First-principles data

BiKSe₃Zn [No. 11]
functional: r2SCAN+rVV10
E_form: -0.86 eV per atom

Ge₉SiSn₂ [No. 156], indium substituting for germanium (site 7 of 9), sublattice concentration 1/36
functional: r2SCAN+rVV10
computed electronic gap between occupied and empty levels: 0.000 eV

CoMg₃Sc₂(103) [No. 123]
functional: r²SCAN
specific surface energy: 1.11 J/m^2

AuCu3-type Ge₃U, neutral germanium vacancy, at the Ge-rich extreme
functional: r²SCAN
formation energy before geometry optimization: 0.78 eV
change in net magnetisation: 0.8 μB

Co₃NPt [No. 221], +2% isotropic strain within the (001) plane
functional: HSE12
magnetic moment per atom: 1.23 μ_B/atom

Al₅GaN₅Sb [No. 156]
functional: PBEsol
lowest zone-centre optic mode frequency (negative when imaginary): 18.29 cm⁻¹

CaSn₂Sr₂ [No. 127]
functional: r²SCAN
elastic modulus c11: 65.1 GPa
elastic modulus c12: 19.6 GPa
elastic modulus c13: 21.1 GPa
elastic modulus c33: 51.0 GPa
elastic modulus c44: 27.1 GPa
elastic modulus c66: 36.1 GPa

AuGa₃Sc₄ [No. 123]
functional: r²SCAN
electron occupation of the 4p subshell per gallium atom: 2.4
centroid of the occupied Ga 4p PDOS (EF = 0): -2.77 eV

zincblende copper(I) chloride [No. 216]
functional: vdW-DF3-opt2
remark: without LO-TO splitting
highest Γ-point phonon frequency: 152 cm⁻¹
experiment: highest zone-centre phonon 173 cm⁻¹ (single crystal, 80 K, Raman)

F₈HgNa₂Y [No. 2]
functional: r²SCAN
magnitude of ms(Hg) with SOC: 0.32 μB

Fe₅Hf₄Sc [No. 123]
functional: r²SCAN
volume: 15.2 Å³ per atom

MoNbP₃V [No. 146], +0.8% isotropic strain within the (0001) plane
functional: HSE06
electronic density of states near the Fermi level (within about 0.2 eV): 0.399 states/eV per atom
strain energy: 1.562 meV/atom
average of the two in-plane principal stresses (tension taken as positive): 2.357 GPa

Sc2ZrRh3Ge3 [Amm2]
functional: r²SCAN
plasma energy: 3.76 eV
rms Fermi velocity ⟨v_F²⟩^(1/2): 4.28 ×10⁵ m/s
product of electrical resistivity ρ and carrier mean free path λ: 16.0 ×10⁻¹⁶ Ω m²
lowest Drude plasma frequency: 1.76 eV
largest principal value of ωp: 5.91 eV
ρλ product along the best axis: 6.94 ×10⁻¹⁶ Ω m²

CuIn0.5Sc0.5O2 [R-3m], random alloy
functional: r²SCAN
E_form: -1.95 eV per atom

Sn2TeS3 [C2/m], Te on Sn's site, site 4g at 0 0.25 0, in the growth that favours it most
functional: r2SCAN+rVV10 with HSE06 band edges
remark: further charges may be stable
formation energy at the VBM for charge state 0: 0.59 eV

MgNi₂Sc₃ [No. 123]
functional: r²SCAN
K0: 75 GPa